According to lab measurements, C5HO4N9 (P21/c, Z = 4, 100 K, diffraction) has a cell volume V of 914.2 Å³.

According to lab measurements, Co21Re2B6 (Cr23C6 type (tau), Fm-3m, Z = 4) has a cell volume V of 1156 Å³.

According to lab measurements, HgMn (CsCl type, Pm-3m, 2 atoms per cell) has a cell volume V of 36.43 Å³.

According to lab measurements, HoPH5CO7 (P-1, Z = 2, 296 K, diffraction) has a cell volume V of 314.5 Å³.

In the laboratory, MoF6 (Pnma, Z = 4, diffraction) shows a cell volume V of 398 Å³.

According to lab measurements, CrFeAs (P-62m, 9 atoms per cell) has a cell volume V of 117.5 Å³.

According to lab measurements, La3S4 (I-43d, Z = 4, diffraction) has a cell volume V of 658.5 Å³.

According to lab measurements, KCoAu3C6N6 (P312, 17 atoms per cell, diffraction) has a cell volume V of 315.3 Å³.

In the laboratory, YSF (P63/mmc, 12 atoms per cell, single crystal, single-crystal X-ray diffraction) shows a cell volume V of 236.9 Å³.

According to lab measurements, Cs3V2Br9 (P63/mmc, Z = 2, single crystal, 296 K, single-crystal X-ray diffraction) has a cell volume V of 928.8 Å³.

According to lab measurements, Li2PdF6 (trirutile, P42/mnm, 18 atoms per cell) has a cell volume V of 190.8 Å³.

According to lab measurements, Mg3Sb2 (P-3m1, 5 atoms per cell) has a cell volume V of 130.6 Å³.

In the laboratory, C10H8Cl2N2OPb (C2, Z = 4, 293 K, diffraction) shows a cell volume V of 1220 Å³.

According to lab measurements, NaIn (B32 (NaTl type), Fd-3m, Z = 8) has a cell volume V of 388.5 Å³.

In the laboratory, HfCoP (Pnma, Z = 4) shows a cell volume V of 165.7 Å³.

According to lab measurements, NaCrSe2 (NaHF2 type, R-3m, Z = 3, hexagonal axes) has a cell volume V of 241.9 Å³.

According to lab measurements, BN (hexagonal, graphite-like (B12), P63/mmc, Z = 2) has a cell volume V of 36.5 Å³.

In the laboratory, TlCoF3 (cubic perovskite, Pm-3m, Z = 1, 298 K) shows a cell volume V of 69.73 Å³.

According to lab measurements, Nb4Co2N (eta (filled Ti2Ni type), Fd-3m, 112 atoms per cell) has a cell volume V of 1565 Å³.

According to lab measurements, PtS (cooperite, tetragonal, P42/mmc, Z = 2) has a cell volume V of 73.56 Å³.

According to lab measurements, Cs5Cu3Cl6I2 (orthorhombic, 1D chain structure, Cmcm, Z = 4, single crystal, single-crystal x-ray diffraction) has a cell volume V of 2174 Å³.

In the laboratory, ThZn4 (I4/mmm, 10 atoms per cell, diffraction) shows a cell volume V of 189.1 Å³.

According to lab measurements, ScAl20V2 (Fd-3m, Z = 8, diffraction) has a cell volume V of 3047 Å³.

According to lab measurements, Ag2HgI4 (I-4, 14 atoms per cell, 298 K, powder neutron diffraction) has a cell volume V of 503.4 Å³.

In the laboratory, ZrO2 (cubic fluorite, Fm-3m, 12 atoms per cell, 2673 K) shows a cell volume V of 146.5 Å³.

In the laboratory, NdNiO2 (infinite-layer tetragonal, P4/mmm, Z = 1, 300 K, powder XRD) shows a cell volume V of 50.59 Å³.

According to lab measurements, LaNi5 (CaCu5 type, P6/mmm, 6 atoms per cell) has a cell volume V of 86.42 Å³.

In the laboratory, HfP2O7 (K6_1 type, Pa-3, Z = 4) shows a cell volume V of 551.4 Å³.

According to lab measurements, TiNi3 (P63/mmc, Z = 4, diffraction) has a cell volume V of 186.8 Å³.

According to lab measurements, PH4O4 (Pccn, 72 atoms per cell, diffraction) has a cell volume V of 722 Å³.

In the laboratory, C7H10ClN2O2 (P-1, 44 atoms per cell, 294 K, diffraction) shows a cell volume V of 456.7 Å³.

According to lab measurements, HfIrSi (orthorhombic Co2Si-type, Pnma, 12 atoms per cell, Pnma setting, powder X-ray diffraction) has a cell volume V of 192.6 Å³.